Simulation summary

Formula  Symmetry  System  Functional  Result  experiment
Sc2Fe3Cu  P63/mmc  -  PBEsol+DMFT  electronic heat capacity coefficient γ 77.52 mJ/(mol K²)  -
ordered Mg0.5Zn1.5Cu  No. 194  -  r²SCAN  energy above hull 90 meV/atom; cohesive energy 2.39 eV/atom; states at Fermi level 0.22 per eV per atom; unenhanced Sommerfeld coefficient 1.53 mJ/(mol K²); density 6.89 g/cm³  -
Cu3 Mg3 S4 Te2  No. 156  -  PBEsol+DMFT  electronic heat capacity coefficient γ 17.09 mJ/(mol K²)  -
ordered Hg0.75Cd0.25Te  No. 215  -  r2SCAN+rVV10  isochoric heat capacity (50 K) 29.8 J/(mol K); isochoric heat capacity (100 K) 42.4 J/(mol K); isochoric heat capacity (200 K) 47.8 J/(mol K); isochoric heat capacity (298 K) 49.0 J/(mol K); isochoric heat capacity (600 K) 49.6 J/(mol K); isochoric heat capacity (1000 K) 49.8 J/(mol K)  -
LaSc2In2N5  C2/m  -  GGA-PBEsol  lowest optical phonon at the zone centre (negative if imaginary) 94.05 cm⁻¹; mean linear thermal expansion coefficient at 300 K 11.18 10⁻⁶/K; mean Grüneisen parameter at 300 K 2.027; heat capacity at constant pressure at 300 K 211.6 J/(mol K); entropy at 298.15 K 231.8 J/(mol K)  -
TeO3 (tellurium(VI) oxide)  No. 62  -  r²SCAN  vibrational entropy (50 K) 2.0 J/(mol K); vibrational entropy (100 K) 11.6 J/(mol K); vibrational entropy (200 K) 38.8 J/(mol K); vibrational entropy (298 K) 64.0 J/(mol K); vibrational entropy (600 K) 121.2 J/(mol K); vibrational entropy (1000 K) 169.2 J/(mol K)  TeO3 (R-3c): standard entropy 63.48 J/(mol K) (298 K)
Nb1 O4 Zr1  No. 14  -  r²SCAN  energy above hull 99 meV/atom; cohesive energy 7.08 eV/atom; states at Fermi level 0.19 per eV per atom; unenhanced Sommerfeld coefficient 2.64 mJ/(mol K²); density 5.52 g/cm³  -
CoSn2 with Zn on 3 of 8 Co sites  -  -  r²SCAN  volume change on forming from the elements -9.96 %; heat of formation 0.0647 eV/atom; energy above competing phases 0.080 eV/atom  -
La2 P4 Pd1 Rh3  No. 115  -  r²SCAN  energy above hull 21 meV/atom; cohesive energy 5.38 eV/atom; states at Fermi level 0.48 per eV per atom; unenhanced Sommerfeld coefficient 11.3 mJ/(mol K²); density 7.87 g/cm³  -
Ag1 Cr2 O8 Sc1  No. 119  -  r²SCAN  isochoric heat capacity (50 K) 48 J/(mol K); isochoric heat capacity (100 K) 113 J/(mol K); isochoric heat capacity (200 K) 185 J/(mol K); isochoric heat capacity (298 K) 223 J/(mol K); isochoric heat capacity (600 K) 271 J/(mol K); isochoric heat capacity (1000 K) 288 J/(mol K)  -
MgNi6Zn6  Immm  -  r²SCAN  energy above hull 82 meV/atom; cohesive energy 3.13 eV/atom; states at Fermi level 0.50 per eV per atom; unenhanced Sommerfeld coefficient 15.5 mJ/(mol K²); density 7.68 g/cm³  -
B2 P1 Sb1  No. 160  -  GGA-PBEsol  entropy at 298.15 K 61.92 J/(mol K)  -
As1 Hg1 P1  No. 156  -  r2SCAN+rVV10  isochoric heat capacity (50 K) 38.1 J/(mol K); isochoric heat capacity (100 K) 50.1 J/(mol K); isochoric heat capacity (200 K) 63.9 J/(mol K); isochoric heat capacity (298 K) 69.3 J/(mol K); isochoric heat capacity (600 K) 73.2 J/(mol K); isochoric heat capacity (1000 K) 74.4 J/(mol K)  -
Co3 Fe2 Mn1  No. 123  -  r2SCAN, harmonic  vibrational entropy at 298 K by r2SCAN 143.4 J/(mol K); highest phonon at Γ without the LO shift by r2SCAN 325 cm⁻¹; most imaginary phonon (negative, or 0 if there is none) by r2SCAN 0 cm⁻¹; lowest optical phonon at Γ (negative if imaginary) by r2SCAN 158 cm⁻¹; mean phonon frequency by r2SCAN 236 cm⁻¹; zero-point energy by r2SCAN 43.9 meV per atom  -
Ba2 Sc3 Sn4  No. 14  -  r²SCAN  energy above hull 76 meV/atom; cohesive energy 3.96 eV/atom; states at Fermi level 0.22 per eV per atom; unenhanced Sommerfeld coefficient 4.68 mJ/(mol K²); density 5.52 g/cm³; formation energy with spin-orbit coupling -0.716 eV/atom  -
B4 Mo1 Nb2 Zr1  No. 166  -  PBEsol+DMFT  electronic heat capacity coefficient γ 5.912 mJ/(mol K²)  -
Mg5 Ni1  No. 51  -  r²SCAN  energy above hull 58 meV/atom; cohesive energy 2.20 eV/atom; states at Fermi level 0.41 per eV per atom; unenhanced Sommerfeld coefficient 5.76 mJ/(mol K²); density 2.51 g/cm³  -
Ru2CuAl4  R-3m  -  PBEsol+DMFT  electronic heat capacity coefficient γ 4.410 mJ/(mol K²)  -
Co2 In5 Zn1  No. 84  -  r²SCAN  energy above hull 0.0 meV/atom; cohesive energy 2.91 eV/atom; states at Fermi level 0.09 per eV per atom; unenhanced Sommerfeld coefficient 1.76 mJ/(mol K²); density 8.02 g/cm³  -
Al1 Au5 Sn4  No. 2  -  r²SCAN  energy above hull 76 meV/atom; cohesive energy 3.49 eV/atom; states at Fermi level 0.36 per eV per atom; unenhanced Sommerfeld coefficient 8.6 mJ/(mol K²); density 11.43 g/cm³; formation energy with spin-orbit coupling -0.113 eV/atom  -
Na3FeF6 (trisodium hexafluoroferrate)  No. 14  -  r2SCAN+U  isochoric heat capacity (50 K) 44 J/(mol K); isochoric heat capacity (100 K) 113 J/(mol K); isochoric heat capacity (200 K) 188 J/(mol K); isochoric heat capacity (298 K) 217 J/(mol K); isochoric heat capacity (600 K) 240 J/(mol K); isochoric heat capacity (1000 K) 246 J/(mol K)  -
Ca1 Zn4  No. 139  -  r²SCAN  energy above hull 85 meV/atom; cohesive energy 1.78 eV/atom; states at Fermi level 0.29 per eV per atom; unenhanced Sommerfeld coefficient 3.45 mJ/(mol K²); density 5.66 g/cm³  -
Gd3 N2 S1  No. 164  -  r²SCAN  energy above hull 0.0 meV/atom; cohesive energy 6.05 eV/atom; states at Fermi level 0.19 per eV per atom; unenhanced Sommerfeld coefficient 2.76 mJ/(mol K²); density 8.47 g/cm³  -
Cr1 Ir5 Pd1 Rh1  No. 123  -  PBEsol+DMFT  electronic heat capacity coefficient γ 25.912 mJ/(mol K²)  -
Fe3 Ge2 Sn1  No. 191  -  r2SCAN, harmonic, at constant volume  harmonic heat capacity at 298 K by r2SCAN 139.8 J/(mol K)  -
Fe2 In1 Nb1  No. 225  (110) facet, 8.6 Å thick layer  PBEsol+DMFT  electronic heat capacity coefficient γ 40.72 mJ/(mol K²)  -
Ni2 Y1 Zr2  No. 139  keeping the YTa2Ni2 lattice  PBEsol+DMFT  electronic heat capacity coefficient γ 18.365 mJ/(mol K²)  -
Ta5Ru  C2/m  -1.5% biaxial strain in the (001) plane  PBEsol+DMFT  electronic heat capacity coefficient γ 10.452 mJ/(mol K²)  -
Mn3 P1  No. 63  -1.6% uniaxial deformation along [010]  PBEsol+DMFT  electronic heat capacity coefficient γ 52.36 mJ/(mol K²)  unstrained Mn3 P1 (I-4): Sommerfeld coefficient 104 mJ/(mol K²)
B4 Ga2 N3 P3  No. 21  -  PET-OMAD-S (machine-learned potential)  lowest optical phonon at the zone centre (negative if imaginary) 131.4 cm⁻¹; mean linear thermal expansion coefficient at 300 K 5.098 10⁻⁶/K; mean Grüneisen parameter at 300 K 1.099; heat capacity at constant pressure at 300 K 192.2 J/(mol K); entropy at 298.15 K 155.8 J/(mol K)  -
Ca1 Hf1 N2  No. 166  -  PET-OMAD-S (machine-learned potential)  lowest optical phonon at the zone centre (negative if imaginary) 136.7 cm⁻¹; mean linear thermal expansion coefficient at 300 K 8.835 10⁻⁶/K; thermal expansion coefficient across the c axis at 300 K 11.43 10⁻⁶/K; thermal expansion coefficient along the c axis at 300 K 3.655 10⁻⁶/K; mean Grüneisen parameter at 300 K 1.739; heat capacity at constant pressure at 300 K 80.24 J/(mol K)  -
Co5 Hf1 Sc4  No. 123  -  r²SCAN  energy above hull 5 meV/atom; cohesive energy 4.94 eV/atom; states at Fermi level 0.35 per eV per atom; unenhanced Sommerfeld coefficient 8.3 mJ/(mol K²); density 6.97 g/cm³; formation energy with spin-orbit coupling -0.332 eV/atom  -